{"compound": "HCN", "space_group": "Imm2", "method": "r2SCAN+D4", "density [g/cc]": 1.15, "energy above the lowest-energy combination of other phases [meV atom⁻¹]": 505}
{"compound": "Sr2AlHO3", "space_group": "I4mm", "method": "an optimally tuned hybrid (PBE-based, with a spin-orbit correction)", "computed lowest direct band gap minus fundamental band gap from the optimally tuned hybrid [eV]": 0.71}
{"compound": "KSn2(PO4)3", "space_group": "R-3c", "method": "r2SCAN", "density [g/cc]": 3.73, "energy above the lowest-energy combination of other phases [meV atom⁻¹]": 8, "atomisation energy per atom [eV atom⁻¹]": 5.15, "measured": "KSn2(PO4)3 (NASICON type, R-3): density 3.9443 g/cm³ (single crystal, 298 K, X-ray density, single-crystal X-ray diffraction)"}
{"compound": "ordered Sc0.25In0.5Al0.25N", "space_group": "Cmmm", "method": "rSCAN", "average volume per atom [Å3/atom]": 11}
{"compound": "ordered MoS0.5Se1.5", "space_group": "P-6m2", "system": "neutral Se antisite on the Mo site (site 2 of 3), 36-atom cell", "method": "r2SCAN+D3(BJ)", "average outward breathing displacement of the defect's nearest neighbours [angstrom]": 0.198, "max. displacement of host atoms [angstrom]": 0.258}
{"compound": "Na3Nb3O6(BO3)2", "space_group": "P31m", "method": "r2SCAN", "average volume per atom [Å3/atom]": 13}
{"compound": "BSF", "space_group": "P3m1", "method": "r2SCAN", "electronic contribution to the dielectric constant": 3.90}
{"compound": "potassium chromium oxide (KCrO2)", "space_group": "R-3m", "method": "derived from harmonic phonons (r2SCAN+U, with PBE+U's Born charges)", "harmonic volumetric phonon heat capacity ρc_v at 298 K calculated with r²SCAN+U [MJ/(m³·K)]": 2.71}
{"compound": "potassium tantalum chloride (KTaCl6)", "space_group": "C2/m", "method": "r2SCAN+rVV10", "computed band gap [eV]": 3.1}
{"compound": "antiperovskite Ca3NSb", "system": "+1.6% uniaxial strain along [001]", "method": "PBEsol", "average volume per atom [Å3/atom]": 22, "measured": "unstrained Ca3NSb (Pm-3m): volume 22.87 Å³/atom (diffraction)"}
{"compound": "YNi5P3", "space_group": "Cmcm", "method": "r2SCAN", "density [g/cc]": 6.82, "energy above the lowest-energy combination of other phases [meV atom⁻¹]": 23, "atomisation energy per atom [eV atom⁻¹]": 5.00, "density of states at the Fermi level [per eV per atom]": 0.53}
{"compound": "wurtzite ZnS", "space_group": "P63mc", "method": "PBEsol", "static dielectric constant κ": 9, "measured": "ZnS (F-43m): static permittivity 8.9 (300 K, oscillator fit to infrared reflectivity)"}
{"compound": "rubidium chromium hydride (Rb2CrH4)", "space_group": "P4/mmm", "method": "r2SCAN", "density [g/cc]": 2.48, "energy above the lowest-energy combination of other phases [meV atom⁻¹]": 106, "atomisation energy per atom [eV atom⁻¹]": 2.21}
{"compound": "NaSb3O8", "space_group": "P-62m", "method": "r2SCAN", "average volume per atom [Å3/atom]": 11}
{"compound": "potassium gold sulfide (KAuS2)", "space_group": "C2/m", "method": "r2SCAN", "density [g/cc]": 4.47, "energy above the lowest-energy combination of other phases [meV atom⁻¹]": 42, "atomisation energy per atom [eV atom⁻¹]": 3.21}
{"compound": "lithium osmium niobium oxide (Li2OsNbO6)", "space_group": "Pc", "method": "r2SCAN", "maximum local magnetic moment [Bohr magnetons]": 1.10, "magnetic polarization J [T]": 0.00, "min(E_non-FM) − EFM [meV per magnetic atom]": -264}
{"compound": "La2SeS2", "space_group": "Pnma", "method": "HSE06", "computed Eg^dir [eV]": 1.54, "density [g/cc]": 5.34, "energy above the lowest-energy combination of other phases [meV atom⁻¹]": 24}
{"compound": "h-LiMnBO3", "method": "PBEsol", "enthalpy of formation [eV atom⁻¹]": -2.0}
{"compound": "LaH3O3", "space_group": "P63", "system": "on the lattice of YH3O3", "method": "B3LYP", "computed band gap [eV]": 7.1}
{"compound": "hexagonal diamond Si", "space_group": "P63/mmc", "system": "+2.4% uniaxial strain along [0001], other dimensions held", "method": "r2SCAN", "avg. NN distance rNN [angstrom]": 2.363, "min. Si–1NN distance [angstrom]": 2.363, "longest center-to-vertex distance in the Si coordination polyhedron [angstrom]": 2.411}
{"compound": "AgRh3 intermetallic", "space_group": "Pm-3m", "method": "PBE", "average volume per atom [Å3/atom]": 15}
{"compound": "L11 PtCu", "space_group": "R-3m", "system": "+4.5% uniaxial strain along [0001]", "method": "PBE", "average vF [10⁵ m/s]": 7.822, "energy relative to the unstrained structure [meV atom⁻¹]": 18.54}
{"compound": "NaInO2", "space_group": "R-3m", "method": "an independent-particle absorption spectrum (r2SCAN+rVV10, shifted to HSE06's gap)", "IPA optical dielectric constant": 3.45, "reciprocal dispersive power": 29.6, "polarization anisotropy of the absorption onset [eV]": 0.06, "computed absorption onset relative to the band gap [eV]": 0.46}
{"compound": "sodium yttrium chloride (NaYCl4)", "space_group": "P-1", "method": "r2SCAN, of the electrons alone, at long wavelengths", "double refraction": 0.059, "refractive index": 1.733}
{"compound": "Pd2CuAu intermetallic", "space_group": "P3m1", "method": "r2SCAN", "basal-plane ρλ [10⁻¹⁶ Ω m²]": 7.484, "out-of-plane (c-axis) ρλ product [10⁻¹⁶ Ω m²]": 15.73}
{"compound": "lanthanum gadolinium iridium boride (LaGdIr6B4)", "space_group": "P6/mmm", "method": "r2SCAN", "density [g/cc]": 15.10, "atomisation energy per atom [eV atom⁻¹]": 7.00, "density of states at the Fermi level [per eV per atom]": 0.34}
{"compound": "zinc-blende BP", "system": "-1.5% biaxial strain in the (001) plane", "method": "PBEsol", "remark": "without LO-TO splitting", "highest optical phonon frequency at Γ [cm⁻¹]": 830, "measured": "unstrained BP (zinc blende, F-43m): highest zone-centre phonon 794 cm⁻¹ (300 K, Raman scattering)"}
{"compound": "Bi3O4Cl", "space_group": "C2/c", "method": "HSE06", "computed Eg^dir [eV]": 3.63}
{"compound": "antifluorite Li2Se", "method": "PBEsol", "remark": "without LO-TO splitting", "highest optical phonon frequency at Γ [cm⁻¹]": 352}
{"compound": "cubic K3Bi", "system": "at 0.5 GPa", "method": "r2SCAN", "remark": "doubtful", "hole effective mass (harmonic mean over directions) [m_0]": 0.401}
{"compound": "strontium cerium nitride (SrCeN2)", "space_group": "I41/amd", "method": "DD-r2SCANH with spin-orbit coupling", "DD-r²SCANH direct–fundamental gap difference Eg,dir − Eg [eV]": 0.00}
{"compound": "cesium oxide (Cs2O)", "space_group": "R-3m", "method": "HSE06", "magnetization M [Bohr magnetons per atom]": 0.0}